Computed values

| Crystal | Symmetry | Functional | Static dielectric constant | experiment |
|---|---|---|---|---|
| PdSeO3 | P21/m | r²SCAN+rVV10 | 6.6 | - |
| B1 sodium iodide | - | LDA | 6.9 | static permittivity = 7.28 (293 K) |
| sodium fluorotitanate | P321 | r²SCAN+rVV10 | 5.7 | - |
| Ca2CN2F2 | C2/m | HSE06 | 5.8 | - |
| NaKF2 | R-3m | PBE | 6.5 | - |
| zincblende gallium(III) nitride | - | PBE | 11.0 | static permittivity = 9.4 (zincblende, 300 K) |
| CsBS2 | I4/mcm | r²SCAN+rVV10 | 4.9 | - |
| Sr2TiSnO6 | Fm-3m | PBE | 55.3 | - |